Calculated properties

formula, symmetry, case, expt., functional, remark, result
ordered PbS0.2Se0.4Te0.4, "I4mm, no. 107", -, -, HSE12, -, calculated minimum direct band gap 1.015 eV
ordered Cd0.8Hg0.2S0.8Te0.2, "Imm2, no. 44", "biaxial ε∥ = -2%, (001) plane", -, r2SCAN meta-GGA, -, min. optical phonon freq. at Γ (imag. as negative) 25.44 1/cm
SrPtH4, Immm, -, -, r2SCAN meta-GGA, -, mean clamped-ion dielectric constant 4.841; long-wavelength refractive index n∞ averaged over polarisation directions 2.200
NbCd3, "Pm-3m, no. 221", -, -, AM05, -, E_form 0.10 eV per atom
Bi2AuTe5, "R-3m, no. 166", -, -, r2SCAN+rVV10, -, modulus of rigidity 19 GPa; Young's modulus E 50 GPa
TiTe, P63/mmc, -, -, r2SCAN meta-GGA, -, frequency-pressure slope of the highest phonon mode 6.6 cm-1/GPa; mode Grüneisen parameter γ(ω_max) 1.39; minimum mode Grüneisen parameter γ_min (ω ≥ 50 cm-1) 1.38; K0 53 GPa
AuCu5In2, I4/mmm, -, -, DFT (PBEsol), -, min. optical phonon freq. at Γ (imag. as negative) -28.79 1/cm
BaTiO3, C2221, "Al on Ti's site, site 4a at 0.03 0 0", -, HSE06 hybrid DFT, -, charge-state transition level (+/−) referenced to the VBM 0.68 eV; charge-state transition level (+/−) under the CBM 2.92 eV
Sr2Ag2SeSF2, "P4mm, no. 99", -, -, r2SCAN meta-GGA, signs depend on the cell's orientation, electro-optical coefficient r33 0.35 pm/V; electro-optical coefficient r13 -0.22 pm/V; electro-optical coefficient r51 -0.08 pm/V
Ba3GaO, "Pnma, no. 62", -, -, r2SCAN+rVV10, -, mean atoms-in-molecules (AIM) charge on Ba 1.11 e; mean atoms-in-molecules (AIM) charge on Ga -1.86 e; mean atoms-in-molecules (AIM) charge on O -1.49 e
Ba3Au3Zn8, Immm, -, -, r2SCAN meta-GGA, -, "optical dielectric constant (real part, 633 nm) -5.2; ε2 at 633 nm 14"
TiV4W, "F-43m, no. 216", "biaxial ε∥ = -2%, (001) plane", -, r2SCAN meta-GGA, without LO-TO splitting, highest optical phonon frequency at Γ 398 1/cm
Bi2CdS4, "C2/m, no. 12", -, -, r2SCAN+rVV10, -, m*_DOS (electrons) 0.55 m0; electron effective density of states (Nc) at 300 K 1e+19 per cm³; gap to the next-higher conduction band 0.13 eV; hole eff. mass 0.99 m0; hole DOS effective mass 2.6 m0; 300 K effective density of valence-band states NV 1e+20 per cm³
HfSnO3, "R-3, no. 148", -, -, r2SCAN+rVV10, -, energy separation between the two highest valence bands 2.13 eV
ordered Cd0.5Zn0.5Se, "Pmn21, no. 31", negative charge carriers (e⁻), -, HSE06 + SOC, -, absolute Seebeck coefficient S(T = 600 K) at doping level N = 1e+18 cm⁻³ -322 uV/K; absolute Seebeck coefficient S(T = 600 K) at doping level N = 1e+19 cm⁻³ -144 uV/K; absolute Seebeck coefficient S(T = 600 K) at doping level N = 1e+20 cm⁻³ -43 uV/K
MnRhSnO6, "P42nm, no. 102", -, -, PBEsol+U, -, high-frequency relative permittivity 11.4; ionic permittivity 9.27; refractive index 3.37; Δn 0.227; normal-incidence reflectance below the band gap 0.294; electronic part of the polarisability (αel) 17.7 Å³ per formula unit
MgRh2Pt, "Imma, no. 74", -, -, r2SCAN meta-GGA, -, unscreened plasma energy of the conduction electrons 6.40 eV; minimum unscreened plasma energy over polarizations 5.53 eV; lowest plasmon energy 21.09 eV; localised surface plasmon Q factor (−ε1/ε2) for 633 nm light 1.1; opaque-surface solar absorptance α_sol 23 %; light transmittance τv of a 10 nm layer 24 %
Hf(P2S6)2, I41/a, -, -, r2SCAN meta-GGA, -, one-dimensional rms displacement of Hf atoms at 298 K 0.112 Å; one-dimensional rms displacement of P atoms at 298 K 0.123 Å; one-dimensional rms displacement of S atoms at 298 K 0.149 Å
KYC8O8, "P4/mcc, no. 124", -, volume = 12.43 Å³/atom (diffraction), the RPA on the volume (on r2SCAN's orbitals), -, V0 (RPA) 12.12 Å³ per atom
Ta4ZnGaC2, "P-6m2, no. 187", -, -, r2SCAN meta-GGA, -, elastic constant C11 355 GPa; elastic constant C12 127 GPa; elastic constant C13 136 GPa; elastic constant C33 304 GPa; elastic constant C44 129 GPa
monoclinic hafnium(IV) oxide, "P21/c, no. 14", Lu dopant on a Hf site paired with a Lu dopant on a Hf site (LuHf–LuHf), -, r2SCAN meta-GGA, -, metastable charge-state transition level (−/2−) referenced to the VBM 0.27 eV
Cu2SnTe4, "I-42m, no. 121", -, -, r2SCAN+rVV10, -, Cu-3d N(EF) per eV per Cu atom 0.33; Sn-5s N(EF) per eV per Sn atom 0.025; Sn-5p N(EF) per eV per Sn atom 0.11; Te-5s N(EF) per eV per Te atom 0.012; Te-5p N(EF) per eV per Te atom 0.71
Pb4CdS5, R-3m, -, -, revPBE0, -, calculated energy band gap 1.76 eV
ordered CdSe0.5S0.5, "P3m1, no. 156", negative charge carriers (e⁻), -, HSE06 + SOC, -, absolute Seebeck coefficient S(T = 300 K) at doping level N = 1e+18 cm⁻³ -249 uV/K; absolute Seebeck coefficient S(T = 300 K) at doping level N = 1e+19 cm⁻³ -91 uV/K; absolute Seebeck coefficient S(T = 300 K) at doping level N = 1e+20 cm⁻³ -24 uV/K
(310)-oriented Mo5As4 surface, "I4/m, no. 87", "As termination above Mo, As and Mo", -, r2SCAN meta-GGA, -, electron work function 4.52 eV
Pd3Bi2S2, "I213, no. 199", -, -, r2SCAN meta-GGA, -, unscreened plasma energy of the conduction electrons 3.38 eV; lowest plasmon energy 18.43 eV; localised surface plasmon Q factor (−ε1/ε2) for 633 nm light 0.02; opaque-surface solar absorptance α_sol 44 %; light transmittance τv of a 10 nm layer 28 %; mean interband ε″ (800–2500 nm) 34
hexagonal YGaO3, "P63cm, no. 185", "gap: HSE06, wavelength: 589, thickness: 500", -, "r2SCAN with independent particles and HSE06's gap, where absorption reaches 1 per μm", "by direct transitions alone, 0.24 eV above the indirect gap", E(α = 1 μm⁻¹) 4.98 eV
sulvanite-type copper niobium sulfide, -, F dopant on a S site (FS), -, r2SCAN with HSE06 band edges, -, charge-state transition level (+/0) referenced to the VBM 1.75 eV; charge-state transition level (+/0) under the CBM 0.88 eV; charge-state transition level (0/−) referenced to the VBM 2.50 eV; charge-state transition level (0/−) under the CBM 0.13 eV
yttrium(III) fluoride, "Cmcm, no. 63", -, "YF3 (Pnma): highest zone-centre phonon = 514 cm⁻¹ (295 K, polarized Raman)", r2SCAN meta-GGA, without LO-TO splitting, highest optical phonon frequency at Γ 466 1/cm
SrNiSnGe2, "I4mm, no. 107", -, -, r2SCAN meta-GGA, -, elastic constant C11 113 GPa; elastic constant C12 59.6 GPa; elastic constant C13 54.1 GPa; elastic constant C33 120 GPa; elastic constant C44 39.2 GPa; elastic constant C66 38.8 GPa
ScCdSn, "Cmmm, no. 65", -, -, r2SCAN meta-GGA, -, width of the hyperbolic region 0.00 eV; mean interband ε″ (800–2500 nm) 34
Cu6Ge5O14(CO4), "P1, no. 1", -, -, r2SCAN+U, -, magnetic moment per atom 0.00 Bohr magnetons per atom